DFT results

| formula | space group | case | functional | average volume per atom [Å³ per atom] | observed |
|---|---|---|---|---|---|
| 1T-SSeSn | - | +3% biaxial strain parallel to (0001) | r²SCAN+D3(BJ) | 25.3 | - |
| B3 zinc monoxide | - | +1.5% biaxial strain parallel to (001) | PET-MAD-S 1.6+D3(BJ) (machine-learned potential) | 11.7 | unstrained ZnO (P63mc): volume 11.90 Å³/atom (293 K, diffraction) |
| HO3RbTe | P-1 | - | r²SCAN | 17.1 | - |
| NiCuIn | I4mm | - | PBEsol | 13.8 | - |
| W2Zr | Fd-3m | +1% biaxial strain parallel to (110) | EAM (force field) | 18.7 | unstrained W2Zr (Fd-3m): volume 18.40 Å³/atom (diffraction) |
| stumpflite (PtSb) | - | - | PBE | 21.5 | volume 20.10 Å³/atom (diffraction) |
| Ag2F11Li4 | P1 | - | r²SCAN | 11.9 | - |
| H3LiNa | Pm-3m | - | r²SCAN | 9.5 | - |
| BiO6Ra2Y | Fm-3m | - | r²SCAN+rVV10 | 16.2 | - |
| NbRuSi | F-43m | - | PET-OMAD-S (machine-learned potential) | 16.7 | - |
| Rb2TlAsF6 | Fm-3m | - | r²SCAN+rVV10 | 19.6 | - |
| Mo2N | Pnnm | - | PBEsol | 11.9 | Mo2N (I41/amd): volume 11.76 Å³/atom (diffraction) |